First-principles data

4H-zinc monosulfide (P63mc), +2.4% strain applied along the [11-20] axis | r2SCAN | volume: 19.8 Å³/atom; vs lab value: unstrained ZnS (4-layer polytype, P63mc): volume 19.81 Å³/atom (diffraction)
MgIn2Al (P4mm) | r2SCAN | volume: 22.3 Å³/atom
rhombohedral B3V (R-3m), -0.8% strain applied along the [1-100] axis | PBEsol | volume: 7.6 Å³/atom
trigonal BeS (beryllium monosulfide) (P-3m1) | HSE06+D3 | volume: 15.8 Å³/atom
Ti2Ni2RhIrAl2 (P-4m2) | r2SCAN | volume: 13.5 Å³/atom
monoclinic CuNaS2 (C2/m) | r2SCAN | volume: 20.8 Å³/atom
tetragonal Cu2Ga2O5Se2Sr3 (I4/mmm), +0.5% strain applied along the [100] axis | r2SCAN | volume: 15.0 Å³/atom
trigonal AlAs2Ga5P4 (P3m1) | HSE06 | volume: 21.5 Å³/atom
monoclinic AgLuSe2 (P2/m) | PET-OMat-S (machine-learned potential) | volume: 25.8 Å³/atom
trigonal C2P2Ta3Ti (P3m1) | r2SCAN | volume: 13.2 Å³/atom
orthorhombic AgAu2In (Pmmn) | r2SCAN | volume: 18.4 Å³/atom
orthorhombic CuNi4Pt (Cmmm) | r2SCAN | volume: 11.6 Å³/atom
orthorhombic In2Os (Fddd) | MACE-MPA-0 (machine-learned potential) | volume: 18.5 Å³/atom
InAlP2 (I-42d), +1.5% biaxial strain in the (001) plane | GFN1-xTB (tight binding) | volume: 24.1 Å³/atom
K2SnAs2 (Ibam), +0.8% uniaxial strain along [010] | HSE06 | volume: 34.3 Å³/atom
rhombohedral Al3IrZr2 (R-3m) | r2SCAN | volume: 17.0 Å³/atom
orthorhombic AlGaN2 (Pmmn) | PET-MAD-S 1.6 (machine-learned potential) | volume: 8.8 Å³/atom
orthorhombic Ca2InN4P (Pmn21) | r2SCAN+D4 | volume: 14.2 Å³/atom
tetragonal Ag2BInO4 (I-4) | r2SCAN | volume: 12.4 Å³/atom
Sc2AgCu2 (I4/mmm) | PBEsol | volume: 16.5 Å³/atom
tetragonal Ge2Ti2VZr (P-4m2), -0.5% isotropic strain within the (001) plane | SG4 | volume: 16.3 Å³/atom
Ba3Sr (Cmcm) | r2SCAN | volume: 62.6 Å³/atom
cubic CoGeNiZn (F-43m) | r2SCAN+rVV10 | volume: 11.7 Å³/atom
K2Po (Fm-3m) | r2SCAN+rVV10 | volume: 47.6 Å³/atom